[r2SCAN meta-GGA] Fe5Ni5Ir2 (C2/m): E_above_hull = 85 meV/atom, atomization energy per atom = 5.14 eV/atom, electronic density of states at the Fermi level N(EF) = 0.67 per eV per atom, band value of the electronic specific heat coefficient = 19.0 mJ/(mol K²), crystal density = 11.1 g/cc, ΔEf with SOC = -0.070 eV/atom
[r2SCAN meta-GGA] Mg4Pd7Au (P-1): E_above_hull = 79 meV/atom, atomization energy per atom = 3.77 eV/atom, electronic density of states at the Fermi level N(EF) = 0.35 per eV per atom, band value of the electronic specific heat coefficient = 10.0 mJ/(mol K²), crystal density = 9.17 g/cc, ΔEf with SOC = -0.519 eV/atom
[r2SCAN+rVV10] 2H-molybdenum(IV) selenide (MoSe2) (P6_3/mmc): mean atomic volume Vat (T = 300 K) = 21.06 A^3/atom, ρ(300 K) = 6.67 g/cc, bulk modulus K0 in the static approximation = 33 GPa, bulk modulus B at 0 K = 33 GPa, bulk modulus B at room temperature = 31 GPa, Cp at room temperature = 68.7 J/(mol K) [experiment: density = 6.9 g/cm³ (2H), bulk modulus = 45.7 GPa, heat capacity = 68.61 J/(mol K) (298.15 K, adiabatic calorimetry)]
[r2SCAN meta-GGA] YNiPdSi2 (I-4m2): E_above_hull = 32 meV/atom, atomization energy per atom = 5.33 eV/atom, electronic density of states at the Fermi level N(EF) = 0.55 per eV per atom, band value of the electronic specific heat coefficient = 6.45 mJ/(mol K²), crystal density = 6.47 g/cc
[r2SCAN+rVV10] Ba3LaTe4 (Cmmm): E_above_hull = 31 meV/atom, atomization energy per atom = 4.63 eV/atom, electronic density of states at the Fermi level N(EF) = 0.32 per eV per atom, band value of the electronic specific heat coefficient = 6.00 mJ/(mol K²), crystal density = 5.49 g/cc, ΔEf with SOC = -2.009 eV/atom
[PBEsol+DMFT] Ir2Ni (I4/mmm): coefficient of the T-linear term in the electronic heat capacity = 8.877 mJ/(mol K²)
[r2SCAN meta-GGA] LaZn3Ga (I4mm): E_above_hull = 0.0 meV/atom, atomization energy per atom = 2.73 eV/atom, electronic density of states at the Fermi level N(EF) = 0.37 per eV per atom, band value of the electronic specific heat coefficient = 4.30 mJ/(mol K²), crystal density = 6.93 g/cc
[PBEsol+DMFT] NiAg3InBi (P3m1): coefficient of the T-linear term in the electronic heat capacity = 7.278 mJ/(mol K²)